DFT (r2SCAN) gives tetragonal TiAu<sub>2</sub> (I4/mmm) a lattice constant a of 3.441 Å and a lattice constant c of 8.604 Å. Measurements on it find a = 3.43 Å. DFT (r2SCAN) predicts that orthorhombic Y<sub>2</sub>NiZnSi<sub>2</sub> (Pmm2) has a lattice constant a of 4.000 Å, a lattice constant b of 4.073 Å, a lattice constant c of 6.978 Å, a density of 5.229 g/cm³, a mean distance to the nearest neighbour of 2.529 Å and a shortest distance from Zn to its first shell of neighbours of 2.370 Å. DFT (r2SCAN) predicts that monoclinic Na<sub>2</sub>TiCrSe<sub>4</sub> (P2/m) has a lattice constant a of 6.590 Å, a lattice constant b of 3.777 Å, a lattice constant c of 7.121 Å, a density of 4.541 g/cm³, a mean distance to the nearest neighbour of 2.683 Å and a β of the conventional cell of 107.7 °. DFT (r2SCAN) predicts that ScTaO4 (I-4m2) (-1.5% uniaxial strain along [001]) has a lattice constant a of 3.948 Å, a lattice constant c of 10.12 Å, a density of 6.104 g/cm³, a mean distance to the nearest neighbour of 1.991 Å, a shortest distance from Sc to its first shell of neighbours of 2.053 Å and a longest distance from Sc to its first shell of neighbours of 2.224 Å. DFT (r2SCAN) gives eulytite-type bismuth germanate a lattice constant a of 10.551 Å. Experiment gives Bi4Ge3O12 (I-43d) a = 10.527 Å (eulytite type). DFT (r2SCAN) gives tetragonal Ti<sub>2</sub>Mn<sub>2</sub>VFeAl<sub>2</sub> (P-4m2) (remark: doubtful) a lattice constant a of 4.323 Å, a lattice constant c of 6.094 Å, a density of 5.342 g/cm³ and a mean distance to the nearest neighbour of 2.632 Å. HSE06+D3 predicts that rhombohedral H<sub>3</sub>SBr (R3m) has a lattice constant a of 5.490 Å, a lattice constant c of 9.072 Å, a density of 2.418 g/cm³, a mean distance to the nearest neighbour of 1.556 Å and a mean distance from Br to its 3 nearest neighbours of 2.244 Å. r2SCAN0 predicts that Hg2SO4 (P2/c) has a lattice constant a of 6.301 Å, a lattice constant b of 4.442 Å, a lattice constant c of 8.351 Å and a cell angle β of 92.34 degrees. In the lab, it shows a = 6.28, b = 4.427, c = 8.367 Å (X-ray diffraction, on the paper's own axes).